First-principles data

plutonium telluride (PuTe) [Pm-3m] was studied in r2SCAN+rVV10, where its ε_2 at 0.5 eV excluding the intraband (Drude) term equals 8.3, its ε_2 at 0.75 eV excluding the intraband (Drude) term equals 16, its ε_2 at 1 eV excluding the intraband (Drude) term equals 14, its ε_2 at 1.25 eV excluding the intraband (Drude) term equals 13, its ε_2 at 1.5 eV excluding the intraband (Drude) term equals 8.5 and its ε_2 at 2 eV excluding the intraband (Drude) term equals 5.7.

Within r2SCAN+rVV10, AlP3O6F6 [R-3c] is found to have a net magnetization of 0.00 μ_B/atom.

lanthanum thallium oxide (LaTlO3) [P6_3/mmc] was studied in r2SCAN+D3(BJ), where its lowest ω_opt(Γ) (< 0 if imaginary) equals -39.96 cm^-1, its average electronic part of the relative permittivity equals 4.891, its polarization-averaged long-wavelength refractive index equals 2.212 and its extraordinary minus ordinary refractive index equals 0.001.

S migration by the interstitial mechanism in HfZrO4 [Pc] (ordered ferroelectric, charge -2) was studied in HSE06 (remark: In r2SCAN a form with the displaced host atom further from the guest, or the host further rearranged, lies up to 0.2 eV below the lowest compact form), where its 2D migration barrier in the (0 1 0) plane equals 1.27 eV.

Within HSE06, cesium rubidium cadmium fluoride (CsRb2CdF5) [Immm] (-1.5% biaxial strain in the (100) plane) is found to have a calculated minimum direct energy gap of 6.463 eV, a strain energy per atom of 2.557 meV per atom and an average in-plane stress (tensile positive) of -1.127 GPa.

Mg7Ga4 intermetallic [P-6m2] was studied in r2SCAN, where its formation energy from the elements equals -0.14 eV per atom.

Na3Sr2EuBiP2 [Amm2] was studied in HSE06, where its calculated smallest direct band-gap energy E_g,dir equals 1.03 eV.

Within r2SCAN+U, RbPb2NpCl8 [P2/m] is found to have a magnetic moment on the neptunium atom of 3.70 Bohr magnetons.

In4Al2P2SbAs3 [Pm] was studied in r2SCAN, where its volume equals 26.6 A^3/atom.

titanium tin selenide (TiSnSe2) [R-3m] was studied in r2SCAN, where its net magnetization equals 0.00 μ_B/atom.

Within r2SCAN, PbGe3O8 [P2/m] is found to have a density ρ of 7.357 g/cm3, a mean distance to the closest neighbouring atom of 1.911 angstrom, an a-axis length of 4.516 angstrom, a lattice parameter b of 2.989 angstrom, a lattice constant c of 9.249 angstrom and a ∠(a, c) of the conventional cell of 90.28 degrees.

manganese molybdenum fluoride (MnMo2F12) [P-1] was studied in r2SCAN+U+rVV10, where its V_zz(Mn) equals -1.25 ×10²¹ V/m², its η_Q(Mn) equals 0.25, its magnitude of the Mn quadrupole coupling constant equals 9.94 MHz, its max. NQR freq. (Mn) equals 2.94 MHz, its V_zz(Mo) equals 13.1 ×10²¹ V/m² and its η_Q(Mo) equals 0.36.

Within r2SCAN, CsK3LaBi3S8 [R-3m] is found to have a bulk modulus B of 41 GPa.

Within r2SCAN, Sr2SiO4 [Fddd] is found to have a minimum silicon–oxygen bond distance d_min of 1.64 angstrom and a minimum strontium–oxygen bond distance d_min of 2.48 angstrom.

Within PBEsol, Cr4FeCoAl6 intermetallic [Amm2] (remark: not the ground state) is found to have a volume of 12.8 A^3/atom.

Within r2SCAN, 119Sn Mössbauer spectroscopy of scandium rhodium tin germanide (Sc2Rh5SnGe2) [P4/mbm] is found to have a Sn Mössbauer shift δ (w.r.t. CaSnO3 or SnO2) of 1.42 mm/s, a quadrupole splitting ΔE_Q of Sn of 0.05 mm/s, a V_zz(Sn) of -0.64 ×10²¹ V/m² and a η_Q(Sn) of 0.00.

Rh2AuGa intermetallic [P4/mmm] was studied in r2SCAN, where its N(E_F) equals 0.69 per eV per atom.

amorphous SnInZnOx (Sn:In:Zn = 65:21:14) was studied in r2SCAN+rVV10 (remark: a learned potential made the glass), where its Cahill-Pohl minimum thermal conductivity at 300 K equals 0.94 W/mK, its Cahill minimum lattice thermal conductivity κ_min at high temperature equals 1.1 W/mK, its longitudinal sound velocity equals 5.15 km s⁻¹ and its shear wave speed equals 2.65 km s⁻¹.

Within r2SCAN+rVV10 and r2SCAN, ordered MgTe0.75S0.25 [Pmn2_1] (remark: signs depend on the cell's orientation) is found to have a piezoelectric stress coefficient e15 of 0.13 C/m2, a piezoelectric stress coefficient e24 of 0.13 C/m2, a piezoelectric stress coefficient e31 of 0.16 C/m2, a piezoelectric stress coefficient e32 of 0.16 C/m2 and a piezoelectric stress coefficient e33 of -0.36 C/m2.

gadolinium copper oxide (GdCuO2) [R-3m] was studied in r2SCAN, where its electron effective mass m* equals 0.96 m0.

Within r2SCAN, titanium manganese platinum antimonide (Ti2MnPtSb2) [R3m] is found to have a μ_0M of 0.10 T and a Fermi-level spin polarization of -99 %.

Within r2SCAN, strontium bismuth gallium oxide (SrBiGaO4) [Cmcm] is found to have an elastic tensor component C11 of 109 GPa, an elastic tensor component C12 of 25.8 GPa, an elastic tensor component C13 of 56.5 GPa, an elastic tensor component C22 of 159 GPa, an elastic tensor component C23 of 85.9 GPa and an elastic tensor component C33 of 222 GPa.

Sr2PdPtPb6 intermetallic [Amm2] (on the lattice of Sr2PdPtSn6) was studied in HSE06, where its near-Fermi-level density of states (DOS, window half-width ≈ 0.2 eV) equals 0.297 states/eV per atom.

strontium platinum aluminum phosphide (Sr2Pt7AlP3) [I-4m2] was studied in r2SCAN, where its unscreened Drude plasma frequency ħω_p equals 2.41 eV, its lowest of the three principal unscreened plasma energies equals 0.77 eV, its energy of the lowest plasmon mode equals 15.72 eV, its negative of the ratio of the real to the imaginary part of the permittivity at 633 nm equals 0.04, its total solar absorptance of an opaque surface equals 45 % and its fraction of daylight transmitted by a 10-nm-thick film equals 27 %.

indium gallium aluminum nitride (InGa2Al3N6) [Amm2] was studied in r2SCAN, where its volume equals 11.1 A^3/atom.

Within r2SCAN, La2YGa2 intermetallic [P4/mbm] is found to have a CIE L* of 74, a redness (a*) of 0.00, a yellowness (b*) of -3 and a C* of 3.

A randomly substituted solid solution of (Al0.875As0.125)2O3 [R-3c] was studied in HSE06, where its calculated band gap equals 4.13 eV.

Within r2SCAN + spin-orbit coupling, Nb3O7F [Cm] is found to have a r2SCAN E_g w/ SOC of 2.86 eV. In experiments on Nb3O7F (Cmmm), the band gap is 3.39 eV (powder, UV-Vis diffuse reflectance).

Within r2SCAN+rVV10, lanthanum zirconium sulfide (La5Zr2S12) [C2/m] is found to have a formation energy from the elements of -2.18 eV per atom.

Within r2SCAN+rVV10 and r2SCAN, caoxite (CaC2O4·3H2O) is found to have a frequency of the most intense IR-active phonon of 3216 cm^-1, an IR intensity of the most intense mode of 2468 km/mol, a sum of IR intensities of 13639 km/mol and a highest polar LO phonon frequency of 3632 cm^-1.

Ba3Sr9Bi4I4Br8 [C2] was studied in HSE06, where its calculated smallest direct band-gap energy E_g,dir equals 2.12 eV, its calculated E_g^SOC equals 1.76 eV, its density ρ equals 4.37 g/cm3 and its formation energy with respect to competing phases equals 30 meV per atom.

Within r2SCAN, CaRhAs [P213] is found to have a Drude plasma frequency of 2.44 eV, an rms electron group velocity at E_F of 4.68 ×10⁵ m/s and a ρ_0λ product of 38.9 ×10⁻¹⁶ Ω m².